First-principles data

crystal & symmetry & system & theory & remark & result & experimental value \\
\hline
B2NP & Amm2 & - & r2SCAN+rVV10 & - & hole mass (harmonic mean over directions) 0.264 m_e & - \\
r-boron nitride & R3m, rhombohedral & two-dimensional crystal, 5L & rev-vdW-DF2 & - & cleavage energy 0.39 J/m² & - \\
GaAl2P2As & I-4m2, tetragonal & - & BLYP+D3 & - & hole mass (harmonic mean over directions) 0.251 m_e; shear modulus (Hill average) 47.49 GPa; Young's modulus (Hill average) 116.9 GPa; elastic constant C11 144.3 GPa; elastic constant C12 20.87 GPa & - \\
yttrium lead carbide (Y3PbC) & Pm-3m, cubic & - & DFT-PBEsol & - & Poisson's ratio (Hill average) 0.199; longitudinal speed of sound in a polycrystal 4.913 km/s; transverse speed of sound in a polycrystal 3.012 km/s; elastic Debye temperature 348.6 K & - \\
CsCl-type IrGa & Pm-3m & - & DFT-r2SCAN & - & volume 13.9 Å³ per atom & volume 13.55 Å³/atom (diffraction) \\
Pd3S4Br2 & C2/m, monoclinic & - & DFT-HSE06 & - & theoretical least direct gap 1.59 eV & - \\
calcium antimonide (Ca2Sb) & I4/mmm, tetragonal & - & r2SCAN+rVV10 & - & volume 31.2 Å³ per atom & Ca2Sb (I4mm): volume 30.04 Å³/atom (diffraction) \\
HgHfF6 & R-3 & - & r2SCAN+U & - & volume 16.3 Å³ per atom & - \\
potassium lanthanum chloride (KLa2Cl5) & I4/mcm, tetragonal & - & HSE06+D3 & - & theoretical least direct gap 0.76 eV; density 4.03 g/cm³; energy above competing phases 100 meV/atom & - \\
LiOH·3H2O & P6_3, hexagonal & - & r2SCAN+D4 & - & net magnetic moment 0.00 μB per atom & - \\
scandium gold germanide (ScAuGe) & P6_3mc, hexagonal & - & DFT-PBE & doubtful: it includes the strain energy of another functional's geometry & formation energy -0.75 eV per atom & - \\
Ba5Re3O15Br & P63cm & - & r2SCAN+rVV10 & - & formation energy -2.61 eV per atom & - \\
sodium thallium oxide (NaTlO) & I4/m, tetragonal & - & r2SCAN+rVV10 & - & net magnetic moment 0.00 μB per atom & - \\
hafnium nickel antimonide (Hf3Ni4Sb4) & P-43m, cubic & - & DFT-HSE06 & - & theoretical band gap 0.80 eV & - \\
zinc-blende ZnSe & - & under uniaxial strain of +2% in the [111] direction, other dimensions fixed & HSE06@PBE & - & theoretical smallest direct gap 2.245 eV & ZnSe (F-43m): band gap 2.7 eV (p-type) \\
rubidium bismuth cobalt oxide (RbBiCo2O6) & P312, trigonal & spin-paired calculation & r2SCAN+rVV10 & - & density 5.46 g/cm³; cohesive energy 4.40 eV/atom & - \\
K-Ca-Pt compound KCa2Pt2 & I4/mmm, tetragonal & - & DFT-r2SCAN & - & net magnetic moment 0.00 μB per atom & - \\
1T-manganese(IV) oxide & P-3m1, trigonal & - & r2SCAN+U & - & density 4.33 g/cm³; energy above competing phases 53 meV/atom & MnO2 (polianite, P42/mnm): density 5.04 g/cm³ \\
Cu(IO3)(OH) & Pnma & - & DFT-HSE06 & - & theoretical least direct gap 4.11 eV & - \\
Ba2CrOsO6 & Fm-3m & transition: Curie & r2SCAN linear response & - & Curie-Weiss temperature by linear response -848 K; magnon bandwidth by linear response 162 meV & - \\
BiSbSTe2 & R3m, rhombohedral & two-dimensional crystal, 1-layer-thick film & DFT (LDA) & - & cleavage energy 0.34 J/m² & - \\
sodium calcium hydride (Na2CaH4) & Fd-3m, cubic & - & a learned potential, on a structure that the potential relaxed and DFT didn't & - & volume by a learned potential, on a structure that it relaxed and DFT didn't 15.68 Å³ per atom; formation energy by a learned potential, on a structure that it relaxed and DFT didn't -0.298 eV per atom; energy above rivals by a learned potential, on a structure that it relaxed and DFT didn't 130 meV per atom & - \\
lead aluminum bromide (Pb2AlBr7) & P1, triclinic & - & r2SCAN+rVV10 & - & net magnetic moment 0.00 μB per atom & - \\
cubic K3Bi & Fm-3m & on the lattice of K3Sb & HSE06@PBE & - & theoretical smallest direct gap 0.993 eV & - \\
Li2TlS2 & I4/mmm & - & DFT-PBE & - & density 4.73 g/cm³; energy above competing phases 206 meV/atom; cohesive energy 2.98 eV/atom; states at Fermi level 0.68 per eV per atom & - \\
SrLa3Ga4Al2 & Pmmn & - & DFT-r2SCAN & - & volume 26.6 Å³ per atom & - \\
Sr2Ni3Si3P6 & R32 & - & DFT-r2SCAN & - & density 4.04 g/cm³; cohesive energy 4.22 eV/atom; states at Fermi level 0.302 per eV per atom & - \\
ytterbium zinc aluminum hydride (YbZnAlH) & P4/nmm, tetragonal & - & DFT-r2SCAN & - & theoretical band gap 0.00 eV & - \\
Sb2O3 & Pnma & - & the Bethe-Salpeter equation (on r2SCAN's bands) & - & binding energy of the lowest singlet exciton by the Bethe-Salpeter equation 0.400 eV; height of the first bright exciton above the lowest singlet 39 meV & - \\
CsCl-type MgSc & - & - & DFT-PBEsol & doubtful & mean Fermi velocity 3.091 10⁵ m/s & - \\
double perovskite Sr2LuBiO6 & - & - & DFT-r2SCAN & - & density 7.50 g/cm³; energy above competing phases -55 meV/atom; cohesive energy 5.40 eV/atom & - \\
marcasite-type iron diphosphide & - & - & DD-r2SCANH & - & excess of the least direct gap over the band gap by DD-r2SCANH 0.24 eV & - \\